Q: What does DFT (r2SCAN) give for Bi3Te4 (Cmmm, #65)?
A: The b-axis lattice constant is 12.52 Å, the calculated density is 7.381 g/cm3, the mean nearest-neighbour (NN) spacing is 3.148 Å and the mean interatomic distance between bismuth and its 6 nearest neighbouring atoms is 3.173 Å.

Measurements on C10H6N4O4 (Fmmm) find a = 6.117, b = 8.97, c = 17.25 Å (293 K, diffraction, on the paper's own axes).
Q: What does r²SCAN+D3(BJ) give for C10H6N4O4 (Fmmm, #69)?
A: The b-axis lattice constant is 8.937 Å, the cell length c is 17.12 Å, the calculated density is 1.810 g/cm3, the mean nearest-neighbour (NN) spacing is 1.178 Å, the distance from nitrogen to the closest atom in its first coordination shell is 1.051 Å and the longest N–neighbour distance in the first coordination sphere is 1.051 Å.